## Cs2NbF6 in No. 164
r²SCAN results
S_vib at 50 K: 55.8 J/(mol K)
S_vib at 100 K: 131.4 J/(mol K)
S_vib at 200 K: 241.2 J/(mol K)
S_vib at 298 K: 318.6 J/(mol K)
S_vib at 600 K: 465.3 J/(mol K)
S_vib at 1000 K: 577.8 J/(mol K)

## Au-doped PdSn (Au on 6/12 Pd sites)
r²SCAN results
(V_compound − V_elements)/V_elements: -2.34 %
formation enthalpy ΔHf: -0.379 eV/atom
energy relative to competing phases: 0.0049 eV/atom

## antifluorite lithia (Li2O)
GGA-PBEsol results
mean linear expansion coefficient α at room temperature: 19.61 10⁻⁶/K
Grüneisen γ(300 K): 1.357
Cp (300 K): 53.67 J/(mol K)
298.15 K entropy: 36.42 J/(mol K)
measured: linear thermal expansion coefficient 33.6 10⁻⁶/K (300 to 1280 K, mean linear coefficient), heat capacity 54.1 J/(mol K) (298 K), standard entropy 37.6 J/(mol K) (cubic, 298.15 K)

## Fe0.78Ta0.1P0.12 metallic glass
r²SCAN results
remark: a learned potential made the glass
vibrational entropy S_vib at room temperature: 3.58 k_B per atom
zero-point energy: 37.5 meV per atom

## rock-salt yttrium monoantimonide (YSb) in No. 225
PET-OMAD-S (machine-learned potential) results
mean linear expansion coefficient α at room temperature: 9.617 10⁻⁶/K
Grüneisen γ(300 K): 1.354
Cp (300 K): 48.88 J/(mol K)
298.15 K entropy: 79.64 J/(mol K)

## CaCu5-type YNi5
PBEsol+DMFT at 600 K with a fixed double counting, paramagnetic results
calculated paramagnetic-phase band gap from dynamical mean-field theory: 0.0 eV
DMFT mass enhancement 1/Z: 1.68
Sommerfeld coefficient γ per formula unit from DMFT: 35.7 mJ/(mol K²)
maximum root-mean-square z component of the instantaneous local moment in DMFT: 1.03 μ_B
maximum persistent local magnetic moment along one axis in the paramagnetic state (DMFT): 0.18 μ_B
measured: band gap 0 eV (Haucke compound, a metal, no gap), Sommerfeld coefficient 36.42 mJ/(mol K²) (Haucke compound, polycrystal, low-temperature calorimetry)

## Ag7In in No. 225
r²SCAN results
S_vib at 50 K: 57.6 J/(mol K)
S_vib at 100 K: 153.6 J/(mol K)
S_vib at 200 K: 279.2 J/(mol K)
S_vib at 298 K: 356.0 J/(mol K)
S_vib at 600 K: 493.6 J/(mol K)
S_vib at 1000 K: 595.2 J/(mol K)

## ordered Ba1.5Sr0.5Pd in No. 12
r2SCAN+rVV10 results
formation energy relative to the convex hull: 15 meV per atom
E_coh: 3.33 eV atom⁻¹
electronic density of states at the Fermi level N(EF): 0.44 per eV per atom
unrenormalized Sommerfeld coefficient γ0: 3.12 mJ/(mol K²)
ρ: 4.58 g/cm³

## SnTiGe2Te2 in No. 99, +2.4% uniaxial strain along [001]
PBEsol+DMFT results
Sommerfeld coefficient: 5.706 mJ/(mol K²)

## VGe2 (vanadium digermanide) in No. 139
PBEsol+DMFT results
Sommerfeld coefficient: 3.633 mJ/(mol K²)

## CoCuSb2 in P-3m1
r²SCAN results
formation energy relative to the convex hull: 91 meV per atom
E_coh: 3.43 eV atom⁻¹
electronic density of states at the Fermi level N(EF): 0.65 per eV per atom
unrenormalized Sommerfeld coefficient γ0: 6.08 mJ/(mol K²)
ρ: 8.52 g/cm³
DFT+SOC formation energy: -0.001 eV atom⁻¹

## NaSc4F12 in No. 139
r²SCAN results
formation energy relative to the convex hull: 39 meV per atom
E_coh: 5.63 eV atom⁻¹
electronic density of states at the Fermi level N(EF): 0.28 per eV per atom
unrenormalized Sommerfeld coefficient γ0: 11.2 mJ/(mol K²)
ρ: 2.81 g/cm³

## CuAg14Zn in No. 38
r²SCAN results
formation energy relative to the convex hull: 37 meV per atom
E_coh: 2.82 eV atom⁻¹
electronic density of states at the Fermi level N(EF): 0.29 per eV per atom
unrenormalized Sommerfeld coefficient γ0: 10.9 mJ/(mol K²)
ρ: 10.15 g/cm³

## TeSe in No. 59
r2SCAN+rVV10 results
formation energy relative to the convex hull: 131 meV per atom
E_coh: 2.49 eV atom⁻¹
electronic density of states at the Fermi level N(EF): 0.15 per eV per atom
unrenormalized Sommerfeld coefficient γ0: 0.70 mJ/(mol K²)
ρ: 5.07 g/cm³
DFT+SOC formation energy: 0.109 eV atom⁻¹

## amorphous silicon strontium boron oxynitride (Sr/(Si+Sr+B) = 0.24, B/(Si+Sr+B) = 0.17, N/(N+O) = 0.54)
r2SCAN+rVV10 results
remark: a learned potential made the glass
vibrational entropy S_vib at room temperature: 1.78 k_B per atom
zero-point energy: 101 meV per atom

## URhIn5 in No. 123
r²SCAN results
formation energy relative to the convex hull: 0.0 meV per atom
E_coh: 3.69 eV atom⁻¹
electronic density of states at the Fermi level N(EF): 0.37 per eV per atom
unrenormalized Sommerfeld coefficient γ0: 6.16 mJ/(mol K²)
ρ: 9.39 g/cm³
DFT+SOC formation energy: -0.416 eV atom⁻¹

## 9R-BaRuO3 in R-3m
r²SCAN results
formation energy relative to the convex hull: 0.0 meV per atom
E_coh: 5.41 eV atom⁻¹
electronic density of states at the Fermi level N(EF): 0.19 per eV per atom
unrenormalized Sommerfeld coefficient γ0: 2.20 mJ/(mol K²)
ρ: 6.89 g/cm³

## Zr3Bi2 in No. 62
r2SCAN+rVV10 results
formation energy relative to the convex hull: 37 meV per atom
E_coh: 5.06 eV atom⁻¹
electronic density of states at the Fermi level N(EF): 0.54 per eV per atom
unrenormalized Sommerfeld coefficient γ0: 6.35 mJ/(mol K²)
ρ: 9.26 g/cm³
DFT+SOC formation energy: -0.425 eV atom⁻¹

## Sr2Zn3 in No. 64
r²SCAN results
formation energy relative to the convex hull: 28 meV per atom
E_coh: 1.80 eV atom⁻¹
electronic density of states at the Fermi level N(EF): 0.54 per eV per atom
unrenormalized Sommerfeld coefficient γ0: 6.30 mJ/(mol K²)
ρ: 4.76 g/cm³

## Ga2PN in No. 8
GGA-PBEsol results
mean linear expansion coefficient α at room temperature: 5.269 10⁻⁶/K
Grüneisen γ(300 K): 0.818
Cp (300 K): 82.36 J/(mol K)
298.15 K entropy: 90.84 J/(mol K)

## RhIrZnGe in F-43m
r²SCAN results
formation energy relative to the convex hull: 74 meV per atom
E_coh: 4.84 eV atom⁻¹
electronic density of states at the Fermi level N(EF): 0.44 per eV per atom
unrenormalized Sommerfeld coefficient γ0: 4.16 mJ/(mol K²)
ρ: 13.19 g/cm³
DFT+SOC formation energy: -0.351 eV atom⁻¹

## SrBi3Ru4O14 in No. 5
r²SCAN results
formation energy relative to the convex hull: 0.0 meV per atom
E_coh: 4.78 eV atom⁻¹
electronic density of states at the Fermi level N(EF): 0.21 per eV per atom
unrenormalized Sommerfeld coefficient γ0: 11.0 mJ/(mol K²)
ρ: 8.01 g/cm³
DFT+SOC formation energy: -1.370 eV atom⁻¹

## Ca–Ti–La metallic glass (70 at.% Ca, 20 at.% Ti and 10 at.% La)
r²SCAN results
remark: a learned potential made the glass; the alloy has partly unmixed; some cells are partly ordered
density of states N(EF): 1.3 per eV per atom
bare Sommerfeld coefficient: 3.6 ×10⁻⁴ k_B/K per atom

## ordered Cs0.5K0.5YbP in No. 99
r2SCAN+rVV10 results
S_vib at 50 K: 27.9 J/(mol K)
S_vib at 100 K: 61.2 J/(mol K)
S_vib at 200 K: 105.9 J/(mol K)
S_vib at 298 K: 134.1 J/(mol K)
S_vib at 600 K: 185.4 J/(mol K)
S_vib at 1000 K: 223.5 J/(mol K)